Simulation summary

* Cs2ReF6 (Fm-3m): r2SCAN magnetization M 0.0 Bohr magnetons per atom
* ScFe4Si2 (Pnnm), (1 2 1) face: r2SCAN γ_surf 2.2 J/m2
* La3CuAg2 (Cmmm): r2SCAN interband part of Im ε(ω) at a photon energy of 0.5 eV 59, interband part of Im ε(ω) at a photon energy of 0.75 eV 32, interband part of Im ε(ω) at a photon energy of 1 eV 23, interband part of Im ε(ω) at a photon energy of 1.25 eV 19, interband part of Im ε(ω) at a photon energy of 1.5 eV 16, interband part of Im ε(ω) at a photon energy of 2 eV 12
* In2AlAs2Sb (Imm2): r2SCAN+D4 CBM effective mass 0.04 mₑ
* Y2O2Se (P-3m1), calculated at 600 K: r2SCAN a-axis lattice thermal conductivity 7.3 W/(m·K), lattice contribution to the b-axis thermal conductivity 7.3 W/(m·K), c-axis phonon thermal conductivity k_ph 6.4 W/(m·K)
* WMn2Zn (P4/mmm): PBEsol D_calc 11.88 g cm⁻³, average nearest-neighbor distance 2.536 Å, lattice parameter a 3.001 Å, lattice parameter c 5.574 Å, avg. NN distance at the Mn site (12 neighbors) 2.657 Å
* glassy HfScLaOx (Hf:Sc:La = 63:32:5): r2SCAN (remark: a learned potential made the glass) zero-frequency dielectric constant 20.102
* TeO2 (Fdd2): HSEsol atomic volume 15 Å³ per atom; vs expt.: TeO2 (P41212): volume = 14.70 Å³/atom (diffraction)